Simulation summary

Fe3Ga4 (space group C2/m) by r²SCAN+DMFT at 600 K with a fixed double counting → DMFT-calculated visible light transmission (VLT) through a 10 nm metal layer 22 %, paramagnetic gap from the DMFT optics calculation 0.0 eV, DMFT optical conductivity integrated up to 0.5 eV, normalized to the band-structure value 80 %, DMFT absorption coefficient at 5000 nm 21.2 per μm, 5000 nm optical reflectivity within DMFT 79 %, flat-surface solar absorptivity calculated by DMFT 47.7 % [lab value: band gap 0 eV (metallic, no gap)]